Calculated properties

[r2SCAN+rVV10] tetragonal BaP2Si (No. 122): theoretical density = 3.88 g/cc, cohesive energy Ec = 4.39 eV/atom
[r2SCAN+rVV10] monoclinic AsBr2Sb2 (No. 12): magnetic moment = 0.0 μ_B/atom
[DFT (PBE)] hexagonal Ba3C3CoN3 (No. 176): formation energy per atom = -0.6 eV/atom
[r2SCAN+rVV10] trigonal O9Tl8V2 (No. 147): theoretical density = 7.46 g/cc, cohesive energy Ec = 4.26 eV/atom
[DFT (PBE)] orthorhombic AlAs2GaIn2P2 (No. 25), m/n superlattice, m = 1, n = 1: theoretical density = 4.482 g/cc, mean NN distance = 2.479 Å, lattice constant a = 4.109 Å, b-axis lattice constant = 8.277 Å, lattice constant c = 5.862 Å, average nearest-neighbor distance around As (CN = 4) = 2.562 Å
[r2SCAN+rVV10] orthorhombic S2Si (No. 72), under uniaxial strain of +3.6% in the [100] direction, other dimensions fixed: calculated electronic band gap = 3.2 eV
[r2SCAN+rVV10] monoclinic Br3GeRb (No. 9): volume = 34 Å3/atom; vs measured: Br3GeRb (Pna21): volume = 34.80 Å³/atom (diffraction)
[DD-RSH-CAM with spin-orbit coupling] tetragonal As2Ga4PSb (No. 121): calculated electronic band gap = 1.2 eV
[r2SCAN meta-GGA] monoclinic NaO2Sb (No. 15): theoretical density = 4.75 g/cc, decomposition energy ΔEd (compound minus competing phases) = 13 meV atom⁻¹, cohesive energy Ec = 3.94 eV/atom
[DFT (PBEsol)] MgCdS2 (P3m1) (remark: without LO-TO splitting): highest phonon wavenumber at q = 0 (without LO–TO splitting) = 361 1/cm
[r2SCAN+rVV10] CsCu3S3 (P-62m): volume = 31 Å3/atom
[r2SCAN meta-GGA] hexagonal MnPPd (No. 189): theoretical density = 7.33 g/cc, cohesive energy Ec = 4.11 eV/atom, total DOS at the Fermi energy = 0.33 per eV per atom
[r2SCAN, harmonic] cubic AlLa3 (No. 221): lowest optical phonon frequency ω_opt(Γ) in r2SCAN (< 0 if imaginary) = 34 1/cm, highest q = 0 phonon frequency from the analytic part of the r2SCAN dynamical matrix = 148 1/cm, minimum r2SCAN phonon frequency at cell-doubling zone-boundary points (negative if imaginary) = 19 1/cm, r2SCAN most negative phonon frequency (0 if no imaginary modes) = 0 1/cm, maximum phonon wavenumber at the r2SCAN level = 186 1/cm, mean phonon wavenumber at the r²SCAN level = 86 1/cm
[DFT (PBE)] tetragonal Cl12Cs2Mn3 (No. 115): site magnetic moment (max.) = 3.37 Bohr magnetons, spontaneous magnetization = 0.25 T, magnitude of the spin polarisation of the Fermi-level density of states = 24 %, energy gain of the FM state over the most stable alternative spin configuration = 3 meV per magnetic atom
[r2SCAN meta-GGA] cristobalite-like BO4P, (100) in-plane biaxial strain of +1% (remark: doubtful): shortest bond length from P to its first coordination sphere = 1.528 Å, maximum distance from P to its first-shell neighbors = 1.529 Å
[DFT (PBEsol)] tetragonal C2Hf2NZr (No. 107): lattice constant a = 3.245 Å, lattice constant c = 13.78 Å, theoretical density = 11.12 g/cc, mean NN distance = 2.273 Å